First-principles data

* Y3Ni7Rh2 (R-3m): r²SCAN formation energy from the elements -0.39 eV per atom
* AgPd2Se4 (Fd-3m, #227): r²SCAN interband contribution to ε2 at 3 eV 11, interband contribution to ε2 at 5 eV 3.7
* Fe2Mn (I4/mmm, #139): r²SCAN ρ_calc 7.53 g/cc
* HfSc7Zr4 (P2/m, #10): r²SCAN Sc 3d projected DOS at the Fermi level (states/eV per Sc atom) 1.07, Hf 5d projected DOS at the Fermi level (states/eV per Hf atom) 0.88, Zr 4d projected DOS at the Fermi level (states/eV per Zr atom) 0.77
* Fe3NbTi2 (P4/mmm, #123): r2SCAN + spin-orbit coupling orbital contribution to the Nb magnetic moment with spins oriented along the a axis -0.013 μ_B
* cubic K2O(111)/GaSe(0001) (P63/mmc) interface: r2SCAN+rVV10 interfacial work of separation 0.271 J/m^2, d_min (film–substrate) 3.30 Å, interface dipole (ID) -1.87 eV
* tiemannite (mercury selenide), +1% (110) biaxial strain: r²SCAN volume 29.8 Å³/atom; vs experiment: unstrained HgSe (F-43m): volume 28.07 Å³/atom (diffraction)
* Au2Nb2Ta (I4/mmm, #139): r²SCAN mean net atomic charge of Ta from Bader analysis 0.12 e, mean net atomic charge of Nb from Bader analysis 0.74 e, mean net atomic charge of Au from Bader analysis -0.80 e